Crystal	Space group	System	Functional	Remark	Result	measured
monoclinic TcPb₂F₈	C2/m, #12	-	r²SCAN	-	mean field temperature 2.8 K; Curie Weiss temperature -5.1 K; magnon bandwidth 0.69 meV; fastest magnon speed 0.52 km/s; slowest magnon speed 0.04 km/s	-
LuY7Cr8Te8O48	P-1	(11-1) surface	r²SCAN+U	may be polar	surface energy 1.4 J/m²	-
hexagonal PtRe	P6̄m2, #187	-	r²SCAN	-	net magnetic moment 0.0 μB per atom	-
monoclinic UTm₂Cs₂S₆	C2/m, #12	-	r²SCAN+rVV10	-	formation energy -2.1 eV per atom	-
monoclinic Sn₃InLiK₂Cs₂	Cc, #9	-	HSE	-	calculated least direct gap 1.17 eV; calculated band gap with spin-orbit coupling 1.08 eV	-
orthorhombic Ca₃Sr	Imm2, #44	-	r²SCAN	-	volume 47 Å³ per atom	-
monoclinic C₂₆H₃₉Cl₂N₂O₄Sc	C2, #5	-	r²SCAN+rVV10	-	mean Bader charge (N) -1.28 e; mean Bader charge (H) 0.03 e; mean Bader charge (Sc) 2.04 e; mean Bader charge (C) 0.21 e; mean Bader charge (O) -1.13 e; mean Bader charge (Cl) -0.74 e	-
orthorhombic UMgAgS₄	Imma, #74	-	r²SCAN	-	band centre from the valence band top (filled shells, S 3p) -2.28 eV	-
Li3PdF6	R-3	-	r²SCAN	-	distance to the next valence band of its spin 0.00 eV; distance to the valence top of the other spin 0.55 eV	-
BaTiS3	Pm-3m	-	MACE-MPA-0 (machine-learned potential)	-	volume 22 Å³ per atom	BaTiS3 (P63/mmc): volume = 22.92 Å³/atom (diffraction)
orthorhombic ScSe₃	Cmcm, #63	-	r²SCAN	-	work of adhesion to Ag(001) by r2SCAN 0.51 J/m²; energy of the interface with Ag(001) by r2SCAN 0.54 J/m²; wetting ratio with Ag(001) by r2SCAN 0.25	-
Sr3MgIn2	P4/mmm	-	r²SCAN	-	interband ε2 (0.5 eV) 48; interband ε2 (0.75 eV) 34; interband ε2 (1 eV) 18; interband ε2 (1.25 eV) 15; interband ε2 (1.5 eV) 15; interband ε2 (2 eV) 11	-
C6H8CdN6O6	P21/c	-	HSE	-	calculated least direct gap 5.77 eV; calculated band gap with spin-orbit coupling 5.77 eV	-
tetragonal ZnCe₂BaS₅	I4/mcm, #140	-	r²SCAN	-	volume 24 Å³ per atom	volume = 23.74 Å³/atom (diffraction)
monoclinic Ba₃Si₄P₆	P2₁/m, #11	As incorporated on the P sublattice, 2e site at (0.1, 0.25, 0.41), most favorable growth conditions for the defect	r²SCAN with HSE06 band edges	-	formation energy with Fermi level at valence band top (charge +2) 0.83 eV; formation energy with Fermi level at valence band top (charge +1) 0.36 eV; formation energy with Fermi level at valence band top (charge 0) 0.00 eV	-
monoclinic BaAs₂P	C2/m, #12	-	r²SCAN with spin–orbit coupling	The undoped crystal's own electrons and holes change the coefficient by 10 μV/K or more up to 10¹⁸ per cm³ at 600 K and up to 10¹⁹ at 900 K, and the second set's often at heavier doping and lower temperature too. Those values, of which some even have their sign reversed, hang on the gap, and on giving electrons and holes the same relaxation time. r2SCAN usually makes a gap too narrow. HSE06 gives these bands a gap of 0.91 eV	undoped Seebeck coefficient with scattering by density of states (300 K) -454 μV/K; undoped Seebeck coefficient with scattering by density of states (600 K) -332 μV/K; undoped Seebeck coefficient with scattering by density of states (900 K) -289 μV/K	-